1. Al₂CS (space group P-3m1): r2SCAN+rVV10 V/N 15.4 Å3/atom
2. Na₂TiF₆ (space group P-31m): DFT (r2SCAN) V/N 12.7 Å3/atom; vs experiment: Na2TiF6 (P-3m1): volume 13.93 Å³/atom (diffraction)
3. CoRuAgCu (space group Pmm2): HSE12s (remark: doubtful: it relaxed to a cell whose proportions differ from the given one's by over 8%) V/N 14.7 Å3/atom
4. ZnAl₂SnO₆ (space group R3), 77% unlike-species pairs, R3 ordering: hybrid DFT (HSE06) V/N 9.8 Å3/atom
5. MgInSiN₃ (space group P4₂nm): DFT (r2SCAN) V/N 12.6 Å3/atom
6. RaN₂ (space group C2/c), (010)-plane biaxial strain: -0.75%: DFT-PBEsol V/N 19.2 Å3/atom
7. TiVZn₆ (space group P-6m2): DFT (r2SCAN) V/N 14.2 Å3/atom
8. ZnPt(CN)₄ (space group P4₂/mcm): DFT (r2SCAN) V/N 19.3 Å3/atom
9. ordered Mo₀.₅W₀.₅O₃ (space group P4mm): SevenNet-l3i5 (machine-learned potential) V/N 14.5 Å3/atom
10. NbCu₅ (space group F-43m): DFT (LDA) V/N 12.1 Å3/atom
11. CaRuNiGa2 (space group I-4m2): DFT-PBEsol V/N 17.1 Å3/atom
12. Ag₃CuBr₆ (space group P2₁/c): r2SCAN+rVV10 V/N 25.5 Å3/atom